First-principles data

NaSbF6 (sodium hexafluoroantimonate) [Fm-3m], +1.5% uniaxial strain parallel to [111]; GGA-PBEsol; volume 18 A^3/atom [observed: unstrained NaSbF6 (Fm-3m): volume = 17.13 Å³/atom (diffraction)]
Li2N3Br [P-4m2]; GGA-PBE; volume 18 A^3/atom
VZrHf2Se8 [P-3m1], -1% (0001) biaxial strain; PBE+D3(BJ); volume 23 A^3/atom
graphite (C) [P63/mmc], -1.2% biaxial strain in the (0001) plane; DFT-LDA; volume 8 A^3/atom [observed: unstrained C (P63/mmc): volume = 8.82 Å³/atom (diffraction)]
Na2O (sodium oxide) [Pn-3m]; MACE-MPA-0+D3(BJ) (machine-learned potential); volume 20 A^3/atom [observed: Na2O (Fm-3m): volume = 14.25 Å³/atom (diffraction)]
PdRhMg2 [Fm-3m]; GGA-PBEsol; volume 15 A^3/atom
AuAgSe [Fmmm]; HSE; volume 41 A^3/atom
Te2SeO7 [Pmn2_1]; r2SCAN+D4; volume 15 A^3/atom